Simulation summary

Q: What does HSE give for K₂ZnSiS₄ (C2/c, #15)?
A: The calculated min. direct gap is 4.28 eV, the D_calc is 2.32 g/cm³ and the decomposition energy (negative if stable) is 9 meV/atom.

Task: estimate the r2SCAN+rVV10 result for C4H11AuBIN2 (P-1).
Answer: calculated min. direct gap 1.97 eV and calculated electronic band gap Eg with SOC included 1.76 eV

Task: estimate the HSE result for LiTl₂PaTe₄ (P2/m, #10).
Answer: calculated min. direct gap 1.34 eV, calculated electronic band gap Eg with SOC included 0.76 eV and calculated minimum direct band gap with spin-orbit coupling 1.26 eV

Q: What does HSE give for RbNa₃WO₅ (C2/m, #12)?
A: The calculated min. direct gap is 5.34 eV, the calculated electronic band gap Eg with SOC included is 5.28 eV and the calculated minimum direct band gap with spin-orbit coupling is 5.31 eV.

Q: What does HSE give for C₆H₃ClF₃NO (P2₁/c, #14)?
A: The calculated min. direct gap is 4.06 eV and the calculated electronic band gap Eg with SOC included is 4.05 eV.

Task: estimate the HSE result for BaCdH₄ (Pnma, #62).
Answer: calculated min. direct gap 3.49 eV

Q: What does HSE give for C₈H₁₆N₂O₆Zn (P2₁/c, #14)?
A: The calculated min. direct gap is 6.06 eV and the calculated electronic band gap Eg with SOC included is 5.97 eV.

Experiment gives Tl2CdSnSe4 (I-42m) a band gap of 1.39 eV (optical).
Q: What does PBE0 give for Tl₂CdSnSe₄ (I-42m, #121)?
A: The calculated min. direct gap is 1.88 eV.

Q: What does r2SCAN-L give for dicalcium germanide (Pnma, #62)?
A: The calculated min. direct gap is 0.58 eV.

Task: estimate the HSE result for AgZn₂InTe₄ (Pm, #6).
Answer: calculated min. direct gap 0.90 eV and calculated electronic band gap Eg with SOC included 0.78 eV

Q: What does HSE give for Ba₃MgRh₂O₉ (P6₃/mmc, #194)?
A: The calculated min. direct gap is 1.23 eV.

Q: What does GW (G0W0 from r2SCAN) give for thenardite-type cadmium orthosilicate?
A: The calculated min. direct gap is 3.94 eV, the Z factor at the valence band edge is 0.78, the Z_CBM is 0.84, the calculated electronic band gap Eg with SOC included is 3.80 eV and the calculated minimum direct band gap with spin-orbit coupling is 3.94 eV.

Task: estimate the HSE result for Na2Ni3(PO4)2(OH)2 (C2/m).
Answer: calculated min. direct gap 5.36 eV

Q: What does HSE give for Rb₂GeTe₃O₁₂ (R-3m, #166)?
A: The calculated min. direct gap is 2.84 eV.

Task: estimate the HSE result for Na₂PbTcF₈ (P2/m, #10).
Answer: calculated min. direct gap 3.85 eV

Q: What does HSE give for RbAuPo (Pmma, #51)?
A: The calculated min. direct gap is 1.39 eV and the calculated electronic band gap Eg with SOC included is 0.93 eV.